| formula | symmetry | method | result | experimental value |
|---|---|---|---|---|
| La2O5Sn2 | P21/m | PET-MAD, harmonic, on a structure that the potential relaxed and DFT didn't | edge ratio ν_high/ν_low of the lowest-lying vibrational band gap predicted by an ML potential (1 for a gapless spectrum) 1.04; zero-point energy from a machine-learned potential 46.7 meV per atom; MLIP vibrational entropy S_vib at 298 K 243.9 J/(mol K) | - |
| O7P2SnZn | P-1 | DFT (r2SCAN) | constant-volume heat capacity at 50 K 43 J/(mol K); constant-volume heat capacity at 100 K 88 J/(mol K); constant-volume heat capacity at 200 K 147 J/(mol K); constant-volume heat capacity at 298 K 184 J/(mol K); constant-volume heat capacity at 600 K 239 J/(mol K); constant-volume heat capacity at 1000 K 260 J/(mol K) | - |
| InLaSnY | Amm2 | DFT (r2SCAN) | E_hull 64 meV per atom; E_coh per atom 4.19 eV/atom; total DOS at the Fermi energy 0.62 per eV per atom; γ_bare 5.80 mJ/(mol K²); D_calc 6.31 g/cm³; ΔEf with SOC -0.771 eV/atom | - |
| Ba2O32Ta15 | R-3 | DFT (r2SCAN) | lattice vibrational entropy at 50 K 83 J/(mol K); lattice vibrational entropy at 100 K 274 J/(mol K); lattice vibrational entropy at 200 K 671 J/(mol K); lattice vibrational entropy at 298 K 1014 J/(mol K); lattice vibrational entropy at 600 K 1749 J/(mol K); lattice vibrational entropy at 1000 K 2347 J/(mol K) | - |
| Br6K2W | I4/m | r2SCAN+U+rVV10 | lattice vibrational entropy at 50 K 86.4 J/(mol K); lattice vibrational entropy at 100 K 192.6 J/(mol K); lattice vibrational entropy at 200 K 330.3 J/(mol K); lattice vibrational entropy at 298 K 415.8 J/(mol K); lattice vibrational entropy at 600 K 570.6 J/(mol K); lattice vibrational entropy at 1000 K 684.9 J/(mol K) | - |
| Pa2Se6Zr | C2/m | r2SCAN+rVV10 | E_hull 91 meV per atom; E_coh per atom 5.51 eV/atom; total DOS at the Fermi energy 0.19 per eV per atom; γ_bare 3.96 mJ/(mol K²); D_calc 6.35 g/cm³ | - |
| Fe5As | Cmmm | DFT (r2SCAN) | E_hull 40 meV per atom; E_coh per atom 4.37 eV/atom; total DOS at the Fermi energy 0.66 per eV per atom; γ_bare 9.36 mJ/(mol K²); D_calc 7.97 g/cm³ | - |
| Al6Ga12V | R-3 | DFT (r2SCAN) | E_hull 75 meV per atom; E_coh per atom 3.17 eV/atom; total DOS at the Fermi energy 0.26 per eV per atom; γ_bare 11.8 mJ/(mol K²); D_calc 5.24 g/cm³ | - |
| BCrFe | Pnma | DFT (r2SCAN) | E_hull 125 meV per atom; E_coh per atom 4.94 eV/atom; total DOS at the Fermi energy 0.46 per eV per atom; γ_bare 3.24 mJ/(mol K²); D_calc 7.07 g/cm³ | - |
| K2NiF4-type MoO4Sr2 | - | PBEsol+DMFT at 600 K, paramagnetic | correlation-induced mass enhancement calculated with DMFT 2.22; DMFT Sommerfeld coefficient Cel/T per formula unit 15.2 mJ/(mol K²); largest DMFT instantaneous on-site magnetic moment (z component) 1.90 μB; largest long-lived local moment along one axis in paramagnetic DMFT 0.99 μB; calculated energy gap of the paramagnetic state from dynamical mean-field theory 0.0 eV | Sommerfeld coefficient 11.97 mJ/(mol K²) (below 10 K, by heat-pulse calorimetry, on a polycrystal), band gap 0 eV (a metal, no gap) |
| As2BaPdRh | I-4m2 | DFT (r2SCAN) | E_hull 61 meV per atom; E_coh per atom 4.30 eV/atom; total DOS at the Fermi energy 0.75 per eV per atom; γ_bare 8.90 mJ/(mol K²); D_calc 7.42 g/cm³ | - |
| Cu6Sn5 with Au on 1 of 12 Cu sites | - | DFT (r2SCAN) | excess volume relative to the pure elements -5.20 %; formation energy -0.0491 eV/atom; energy relative to competing phases 0.012 eV/atom | - |